| Crystal | Space group | Case | Method | Volume per atom [Å³/atom] | experimental value |
|---|---|---|---|---|---|
| BiInNb3 | I4/mmm | - | r2SCAN+rVV10 | 21.8 | - |
| Ag3O8PtRh3 | C2/m | - | r2SCAN | 13.6 | - |
| Heusler GaNbRu2 | Fm-3m | - | r2SCAN | 14.6 | - |
| Al2Fe3Ge | P4/mmm | - | PET-OMat-S (machine-learned potential) | 11.9 | - |
| Pd2Si | R-3m | - | optB86b-vdW | 14.9 | Pd2Si (P-62m): volume = 13.94 Å³/atom (diffraction) |
| SiY | P21/m | - | BEEF-vdW | 21.5 | - |
| Cl2F4Na2Pt | C2/m | - | r2SCAN | 20.0 | - |
| Co5Ga3 | Cmmm | - | r2SCAN | 11.6 | - |
| CrTe4V4 | I4/m | - | MACE-MPA-0 (machine-learned potential) | 20.6 | - |
| AsAuK2 | Cmcm | - | r2SCAN+rVV10 | 28.6 | - |
| C14H15NO2 | P-1 | - | r2SCAN+rVV10 | 8.4 | volume = 8.68 Å³/atom (293 K, diffraction) |
| O6RuSr3 | C2/m | uniaxial strain ε = -0.5% along [100] | r2SCAN | 14.7 | - |